DFT results

Compound & Symmetry & System & measured & Functional & Remark & Result \\
\hline
ReY$_2$C$_2$ & #62 & - & - & r2SCAN meta-GGA & - & stiffness coefficient c$_{44}$ 55.4 GPa; stiffness coefficient c$_{55}$ 89.2 GPa; stiffness coefficient c$_{66}$ 70.3 GPa \\
Rh$_3$TiLa$_2$P$_4$ & #115 & - & - & r2SCAN meta-GGA & - & DOS at the Fermi level 0.20 per eV per atom \\
Mo$_3$W & #225 & - & - & r2SCAN meta-GGA & - & CIELAB lightness L* 80; CIELAB a* 2; b* value -2; CIELAB chroma C* 3 \\
In$_3$AuTi$_{12}$ & #123 & - & - & r2SCAN meta-GGA & - & plasma energy ħω_p 2.15 eV; root-mean-square Fermi velocity 2.43 ×10⁵ m/s; product of resistivity and mean free path 28.2 ×10⁻¹⁶ Ω m²; lowest plasma frequency ω$_p$ 1.65 eV; largest intraband plasma frequency 2.37 eV; product of bulk resistivity and mean free path (ρ$_{0λ}$) along the optimal axis 22.9 ×10⁻¹⁶ Ω m² \\
calcium ferrite-type Al$_2$MgO$_4$ & - & Al$_\text{i}$ & - & DD-RSH-CAM & further charges may be stable & (3+/2+) level relative to the valence band maximum 5.97 eV; (3+/2+) level's depth below the conduction band minimum 3.11 eV; (2+/1+) level relative to the valence band maximum 6.95 eV; (2+/1+) level's depth below the conduction band minimum 2.12 eV; (1+/0) level relative to the valence band maximum 9.05 eV; (1+/0) level's depth below the conduction band minimum 0.03 eV \\
ZrRb$_2$ClI$_3$Br$_2$ & #8 & - & - & r2SCAN meta-GGA & without LO-TO splitting & maximum zone-center phonon frequency (no LO-TO splitting) 298 cm-1 \\
BiFeSe$_3$O$_9$ & #19 & - & - & HSE06 hybrid DFT & - & size of the largest magnetic moment inside any iron atomic sphere 4.05 μB \\
V$_2$InRb$_3$O$_8$ & #164 & - & - & r2SCAN meta-GGA & - & cell volume per atom 16.7 Å^3/atom \\
CrGa$_2$S$_4$ & #2 & - & - & r2SCAN+rVV10 & - & stiffness coefficient c$_{44}$ 13.0 GPa; stiffness coefficient c$_{55}$ 13.6 GPa; stiffness coefficient c$_{66}$ 33.7 GPa; stiffness coefficient c$_{14}$ -0.5 GPa; stiffness coefficient c$_{15}$ 0.0 GPa; stiffness coefficient c$_{16}$ 1.6 GPa \\
Li2ZrTeO6 & R3 & at 300 K & thermal conductivity = 4.14 W/(m K) (in the basal plane, 295 K) & r2SCAN meta-GGA & - & phonon thermal conductivity (κ$_{ph}$) 7.3 W/(m·K); lattice contribution to thermal conductivity in the isotopically pure limit 7.3 W/(m·K); phonon thermal conductivity for a grain size of 100 nm 5.1 W/(m·K); thermal diffusivity α (lattice only) 2.5 mm²/s; ρc_v 2.87 MJ/(m³ K); heat-capacity-weighted phonon–phonon linewidth in per cent of frequency 2.1 \\
Al$_2$PBi & #122 & uniaxially strained by +3% along [001] & - & DSH & - & calculated smallest valence-to-conduction band gap at the same k-point 1.673 eV \\
Yb$_2$Rb$_2$SbAs & #99 & - & - & r2SCAN+rVV10 & - & conduction-band density-of-states effective mass 0.82 m_0; conduction-band effective DOS at 300 K 1.9e+19 cm⁻³; ΔE to next CB 0.15 eV; energy offset between the first and second valence bands 0.00 eV \\
CuPtY$_2$ & #11 & - & - & r2SCAN meta-GGA & - & interband part of Im ε(ω) at a photon energy of 0.5 eV 58; interband part of Im ε(ω) at a photon energy of 0.75 eV 56; interband part of Im ε(ω) at a photon energy of 1 eV 36; interband part of Im ε(ω) at a photon energy of 1.25 eV 28; interband part of Im ε(ω) at a photon energy of 1.5 eV 21; interband part of Im ε(ω) at a photon energy of 2 eV 10 \\
(011)-oriented Pt$_4$Ca$_3$Si$_4$ surface & #71 & Ca-terminated, with Ca and Pt beneath & - & r2SCAN meta-GGA & - & vacuum work function 2.47 eV \\
TiO$_2$ & #11 & - & TiO2 (rutile, P42/mnm): density = 4.17 g/cm³ (given as specific gravity), cohesive energy = 6.63 eV per atom & r2SCAN meta-GGA & - & density 3.80 g/cm^3; E$_{compound}$ − E$_{competing}$ phases 112 meV/atom; cohesive energy per atom 6.67 eV atom⁻¹ \\
Pb$_2$SICl & #156 & - & - & r2SCAN shifted to the HSE06 gap + SOC & - & calculated optical absorption onset relative to E$_g$ 0.59 eV; direct-transition absorption onset at α = 10 × 10⁴ cm⁻¹ 2.76 eV; optical absorption coefficient for vertical transitions at a wavelength of 589 nm 0.63 per μm; maximum theoretical PV efficiency for a 0.5-micrometer-thick absorber (direct absorption only) 13.4 % \\